Calculated properties

At the rVV10 level, HfZr3Se6Te2 [P3m1] shows a mean atomic volume of 27 A^3/atom.
According to MACE-MPA-0 (machine-learned potential), LaScNiP2 [P63mc] has a mean atomic volume of 19 A^3/atom.
According to rev-vdW-DF2, ordered NbW0.5Mo0.5Se4 [Pmm2, no. 25] (+0.75% strain applied along the [100] axis) has a mean atomic volume of 21 A^3/atom.
According to MACE-MPA-0 (machine-learned potential), ordered Zn0.2Hg0.8Se0.4Te0.6 [I-4m2, no. 119] has a mean atomic volume of 33 A^3/atom.
At the r2SCAN level, NaLi6SbO6 [R-3m, no. 166] shows a mean atomic volume of 10 A^3/atom.
At the GFN1-xTB (tight binding) level, InSn7 [I-42m, no. 121] shows a mean atomic volume of 21 A^3/atom.
According to r²SCAN+rVV10, PtTeBr2 [P-1, no. 2] has a mean atomic volume of 27 A^3/atom.
According to r2SCAN, Au6Ga2Sb [C2/m, no. 12] has a mean atomic volume of 19 A^3/atom.
According to r²SCAN+rVV10, ScNiAl2 [Cmcm, no. 63] has a mean atomic volume of 16 A^3/atom.
Measurements on RbSbS2 (P1) find a volume of 29.52 Å³/atom (diffraction). At the r²SCAN+rVV10 level, RbSbS2 [Cc] shows a mean atomic volume of 32 A^3/atom.
Measurements on C6H16O14 (P-1) at ambient pressure find a volume of 7.50 Å³/atom (295 K, diffraction). At the MACE-MPA-0+D3(BJ) (machine-learned potential) level, C6H16O14 [P-1, no. 2] (pressurized to 8 GPa) shows a mean atomic volume of 7 A^3/atom.
At the r²SCAN+rVV10 level, Cs4NaCe3Te8 [R-3m] shows a mean atomic volume of 41 A^3/atom.
According to r2SCAN, AuZnIn [F-43m, no. 216] has a mean atomic volume of 21 A^3/atom.
At the HSE06 level, Cs2NaLuCl6 double perovskite [Fm-3m, no. 225] shows a mean atomic volume of 31 A^3/atom.
According to PET-OMat-S (machine-learned potential), Fe5S4 [I4/m] has a mean atomic volume of 13 A^3/atom.
Experiment gives NiFeO(PO4) (Pnma) a volume of 10.75 Å³/atom (diffraction). At the r²SCAN+U level, NiFeO(PO4) [Pnma, no. 62] shows a mean atomic volume of 11 A^3/atom.
According to HSE12s, LaAu3Al2 [P6/mmm] has a mean atomic volume of 20 A^3/atom.
At the r²SCAN+D3(BJ) level, CBrN [I4mm, no. 107] shows a mean atomic volume of 26 A^3/atom.
At the PET-OMat-S (machine-learned potential) level, RuPdNi2 [P4/mmm, no. 123] shows a mean atomic volume of 13 A^3/atom.
At the r2SCAN level, La2RhIn [Cmcm, no. 63] shows a mean atomic volume of 29 A^3/atom.
According to r2SCAN, BaNiC2 [Amm2, no. 38] has a mean atomic volume of 16 A^3/atom.
According to SevenNet-l3i5 (machine-learned potential), CaPb2O5 [C2/c, no. 15] has a mean atomic volume of 16 A^3/atom.
Experimentally, BaGe2 (I41/amd) has a volume of 27.76 Å³/atom (diffraction). According to r2SCAN, orthorhombic BaGe2 has a mean atomic volume of 31 A^3/atom.
At the r2SCAN level, DyMoC2 [Pnma] shows a mean atomic volume of 13 A^3/atom.
At the HSEsol level, K4Zn7Sn6Sb10 [R3c, no. 161] shows a mean atomic volume of 30 A^3/atom.
At the HSE06 level, Cs2BaZn2Se3S [Cm, no. 8] shows a mean atomic volume of 33 A^3/atom.
When KH (Fm-3m) is measured, the volume is 23.15 Å³/atom (diffraction). At the PET-OMat (a learned potential that was trained on PBE), at its own relaxed structure and not DFT's level, KH [Fm-3m] shows a mean atomic volume of 23 A^3/atom.
According to PET-MAD-S 1.6 (machine-learned potential), TiNb3CN3 [R3m, no. 160] (-1.5% biaxial strain parallel to (10-10)) has a mean atomic volume of 11 A^3/atom.
At the PET-OMAD-S (machine-learned potential) level, Ba5Ga5Sn [P-6m2] shows a mean atomic volume of 30 A^3/atom.
At the r²SCAN+rVV10+SOC level, Fr3RbCu4 [Pmmm, no. 47] (-1% biaxial strain parallel to (001)) shows a mean atomic volume of 37 A^3/atom.
At the HSE06 level, ordered Mg0.5Zn0.5Se [Aem2, no. 39] shows a mean atomic volume of 25 A^3/atom.
According to r²SCAN+rVV10, ordered TlIn0.5Al0.5Se2 [C2, no. 5] has a mean atomic volume of 29 A^3/atom.